Calculated properties

We ran DFT-HSE06 on ZrSnO4 (No. 13) and found that its computed bandgap is 5.30 eV.
When KGdPdO3 (No. 12) is calculated with DFT-r2SCAN, the modulus of rigidity (G) is 47.6 GPa and the Young's modulus is 121 GPa.
We ran r2SCAN+rVV10 on SnTa2Se4 (No. 166) and found that its formation energy per atom is -0.80 eV/atom.
When Nowotny–Juza LiZnP (-1% uniaxial strain along [001]) is calculated with AM05, the computed direct gap Eg,dir is 1.677 eV.
When AgFeSe2 (No. 33) is calculated with r2SCAN+rVV10, averaged at 300 K, the ⟨mh*⟩ is 0.60 m0.
We ran DFT-PBEsol on Zn2STe (P3m1) and found that its elastic stiffness coefficient c33 is 121.2 GPa, its elastic stiffness coefficient c44 is 21.71 GPa, its Hill-averaged Poisson ratio is 0.308, its isotropic aggregate VP is 4.323 km/s, its polycrystalline transverse sound velocity is 2.278 km/s and its θD from the mean sound velocity is 265.0 K.
We ran DFT-r2SCAN on Sr4Au3 (I-43d) and found that its mean atomic volume is 31.8 Å³/atom.
When K2SrBe2F8 (No. 166) is calculated with DFT-r2SCAN, the mean atomic volume is 13.1 Å³/atom.
When 2H-BaMnO3 (No. 194) is calculated with r2SCAN+U+rVV10, the mean atomic volume is 13.5 Å³/atom. Experimentally, it has a volume of 13.54 Å³/atom (diffraction).
When C15 LuRh2 (No. 227) is calculated with PET-OMAD-S (machine-learned potential), the bulk modulus B0 is 170 GPa.
We ran r2SCAN+U on FeTaV2O8 (No. 44) and found that its density ρ is 6.17 g/cm3.
When Sr2EuBiO3 (C2) is calculated with r2SCAN+rVV10, the density ρ is 5.01 g/cm3, the E_compound − E_competing phases is 463 meV per atom, the cohesive energy (E_coh) is 4.66 eV/atom and the DOS(EF) is 0.52 per eV per atom.
When KCuMnO4 (No. 11) is calculated with r2SCAN+U (remark: the magnetic order is undecided), the net magnetic moment μ is 0.14 μB per atom.
We ran DFT-r2SCAN on LaAuCd2 (No. 63) and found that its computed bandgap is 0.00 eV.
We ran DFT-r2SCAN on LiLuO2 (No. 166) and found that its density ρ is 7.65 g/cm3, its E_compound − E_competing phases is 76 meV per atom and its cohesive energy (E_coh) is 5.97 eV/atom.
We ran DFT-r2SCAN on ε-TaN (No. 189) (+4.5% shear strain between [11-20] and [1-100]) and found that its electron-phonon coupling constant λ is 0.119 and its mean free path le of conduction electrons at room temperature is 32.44 nm.